Computed values

r²SCAN run on hafnium oxide [C2/m], (100) biaxial strain, ε = +1.6% (remark: doubtful) finished: directionally averaged hole effective mass (harmonic mean) = 4.378 m_e, E(ε) − E(0) = 6.328 meV atom⁻¹
PET-MAD-S 1.6 (machine-learned potential) run on SbCuS2 [P3m1] finished: Voigt–Reuss–Hill shear modulus = 24.24 GPa, Hill-averaged Young's modulus = 65.36 GPa, stiffness matrix element C11 = 106.9 GPa, stiffness matrix element C12 = 51.34 GPa, stiffness matrix element C13 = 51.53 GPa, stiffness matrix element C33 = 124.1 GPa
HSE06 run on KNbI6 [R-3] finished: theoretical E_g = 1.3 eV
GFN1-xTB (tight binding) run on rocksalt titanium nitride [Fm-3m], [110] axis strained uniaxially by -1.2% (remark: without LO-TO splitting) finished: top zone-centre optical mode = 297 cm⁻¹
r²SCAN run on MnNiRuSn [F-43m] finished: theoretical density = 9.53 g/cm^3, energy above the convex hull of competing phases = 20 meV atom⁻¹, cohesive energy E_c = 4.57 eV per atom, density of states at the Fermi level = 0.27 per eV per atom
HSE06 run on kesterite-type CZTS finished: theoretical smallest direct gap = 1.31 eV
Boltzmann equation in r²SCAN run on Dy2OS2 [Pnma] finished: wave-like tunneling fraction of the lattice thermal conductivity at 300 K from the Boltzmann transport equation with r2SCAN = 3 %, directionally averaged lattice thermal conductivity κ_L at 300 K from the r2SCAN phonon BTE = 4.37 W/m·K, maximum-to-minimum directional phonon thermal conductivity ratio at 300 K from the r²SCAN functional = 3.1, lattice thermal conductivity along the least conductive direction at 300 K (r2SCAN) = 2.25 W/m·K, average frequency-normalised phonon broadening at 300 K at the r2SCAN level = 1.6 %
PBE run on silicon [Ibam] finished: net magnetization = 0.0 μB per atom
r²SCAN run on ordered W0.5Mo0.5Ru [Pmm2] finished: cell volume per atom = 15 Å^3/atom
PET-OMAD-S (machine-learned potential) run on gray antimony (Sb) finished: Voigt–Reuss–Hill shear modulus = 25.07 GPa, Hill-averaged Young's modulus = 61.78 GPa, stiffness matrix element C11 = 82.65 GPa, stiffness matrix element C12 = 25.00 GPa, stiffness matrix element C13 = 23.49 GPa, stiffness matrix element C33 = 48.48 GPa [lab value: shear modulus = 20.7 GPa (A7), Young's modulus = 75.8 GPa, C11 = 99.4 GPa (single crystal, 298 K), C12 = 32.2 GPa (α-As type), C13 = 26.4 GPa (single crystal, ultrasonic pulse echo), C33 = 45 GPa (single crystal, 295 K)]
PBE run on NdB6 [Pm-3m] finished: shear modulus μ = 109 GPa, E = 271 GPa
r²SCAN+rVV10 run on o-silicon phosphide finished: net magnetization = 0.0 μB per atom